DFT results

SevenNet-0 (machine-learned potential) predicts that InAuPdSn (P3m1) has a single-crystal elastic constant C44 of 17.09 GPa and an isotropic Poisson ratio (VRH) of 0.431.

r2SCAN meta-GGA predicts that CdReCO6 (P-1) has an enthalpy of formation of -1.53 eV atom⁻¹.

r2SCAN meta-GGA gives Ga3Ni2 (P-3m1) an enthalpy of formation of -0.43 eV atom⁻¹.

r2SCAN+U gives Na2V5O10 (P1) a calculated min. direct gap of 0.72 eV.

r2SCAN meta-GGA predicts that MgZn12 (R-3) has an enthalpy of formation of 0.02 eV atom⁻¹.

r2SCAN+U+rVV10 predicts that CoThI6 (C2) has a ρ_calc of 5.43 g/cm^3 and a decomposition energy (negative if stable) of 34 meV atom⁻¹.

DFT (PBE) gives VB3 (R-3m) an enthalpy of formation of -0.51 eV atom⁻¹.

r2SCAN meta-GGA predicts that BaHfS3 (P63mc) (gap: HSE06, wavelength: 589, thickness: 500) has a calculated EP at the smallest direct gap of 0.00 eV.

a study of an altermagnet's splitting in HSE06 (with r2SCAN's k-mesh correction) predicts that CoMn2O6 (P4_2/mnm) has a HSE06 mean altermagnetic band splitting of 0.053 eV.

PET-MAD-S 1.6 (machine-learned potential) predicts that MgHgSe2 (P-4m2) has a single-crystal elastic constant C44 of 22.78 GPa, an isotropic Poisson ratio (VRH) of 0.349, a speed of sound (longitudinal, polycrystalline) of 3.439 km/s, a polycrystalline shear wave velocity of 1.656 km/s and a θD^el of 182.5 K.

r2SCAN meta-GGA gives Eu2ZnTiO6 (R3) a volume of 12.1 Å³ per atom.

r2SCAN+rVV10, averaged at 300 K gives In4V2O7 (P-3m1) an avg. mh* of 0.20 mₑ.

r2SCAN meta-GGA gives the (010) facet of HfWO4 (Pmmm) (3.4 Å thick layer) a DOS within ~0.2 eV of EF of 0.438 states/eV per atom.

PBEsol+DMFT at 600 K with a fixed double counting gives LuMn3B2 (P6/mmm) (double counting: fixed, kelvin: 600) a DMFT magnetic-ion character of the band-edge states (lesser of the two edge values, 0 if there is no gap or a broad band defines it) of 0.0 %.

r2SCAN+rVV10 predicts that ZnMn3Te4 (I-42m) has a ρ_calc of 5.09 g/cm^3 and a cohesive energy (E_coh) of 3.29 eV atom⁻¹.

HSE06 with spin-orbit coupling gives In3SeCl7 (P3m1) a uniaxial spin fraction at the CB edge (HSE06) of 50 %, a CBM spin splitting (HSE06) of 1 meV, a HSE06 band-gap energy (SOC included) of 3.71 eV, a HSE06 spin-splitting energy ΔE at the VBM of 39 meV, a HSE06 Rashba coefficient αR at the CBM of 0.10 eV Å and a HSE06 overall share of conduction-band-edge spins along a single axis of 50 %.

r2SCAN meta-GGA predicts that Sr3CaPt (Pm-3m) has an enthalpy of formation of -0.43 eV atom⁻¹.

r2SCAN meta-GGA gives NaZr3TiN5 (C2/m) a volume of 11.5 Å³ per atom.

r2SCAN+U gives UO2Cl2 (I4122) a volume of 49.7 Å³ per atom. Measurements on UO2Cl2 (Pnma) find a volume of 20.99 Å³/atom (diffraction).

HSE06@PBE predicts that rock salt CsBr (Fm-3m) has a calculated direct band gap of 5.572 eV. Measurements on CsBr (CsCl type, Pm-3m) find a band gap of 7.3 eV (mostly low-temperature values).

HSE06 hybrid DFT predicts that RuSe2 (Pa-3) has a calculated bandgap of 1.23 eV. In experiments on it, the optical gap is 1.0 eV (300 K, direct).

r2SCAN+rVV10 gives TlLu2CuS4 (P2/m) a shear modulus of 35 GPa and an E of 89 GPa.

PET-MAD-S 1.6 (machine-learned potential) predicts that tetragonal GeS2 (I-42d) has a volume of 24.3 Å³ per atom. In the lab, it shows a volume of 22.88 Å³/atom (diffraction).

r2SCAN meta-GGA predicts that the point defect S_C (site 1 of 3) in Zr3C2N (P-31m) (substitution level 1/12) has a DOS within ~0.4 eV of EF of 0.314 states/eV per atom.

r2SCAN meta-GGA predicts that Ge3P2 (C2/m) has a net magnetization of 0.00 μB per atom.

HSE06 hybrid DFT predicts that Bi2SiO5 (C2/c) has a calculated min. direct gap of 3.76 eV.

r2SCAN meta-GGA predicts that Nb2Mo2Fe3 (P6/mmm) has a ρ_calc of 8.96 g/cm^3, a decomposition energy (negative if stable) of 83 meV atom⁻¹, a cohesive energy (E_coh) of 5.44 eV atom⁻¹ and a D(EF) of 0.83 per eV per atom.

DFT-LDA predicts that D03 Cu3Al has a DOS within ~0.2 eV of EF of 0.266 states/eV per atom and a Fermi-surface average of vF of 11.84 10⁵ m/s.

PBEsol+DMFT at 600 K with a fixed double counting gives MnRuSb (P4/nmm) (double counting: fixed, kelvin: 600) a DMFT magnetic-ion character of the band-edge states (lesser of the two edge values, 0 if there is no gap or a broad band defines it) of 0.0 %.

r2SCAN, of the electrons alone, at long wavelengths gives Li4SrGe2O7 (Cc) an index of refraction of 1.715 and a birefringence of 0.033.

DFT-LDA predicts that In3PSb2 (Imm2) has a lowest zone-center optical phonon frequency (negative if imaginary) of 41.05 cm^-1.

HSE06 hybrid DFT predicts that a two-dimensional crystal of WMoS2Se2 has a calculated direct band gap of 2.063 eV.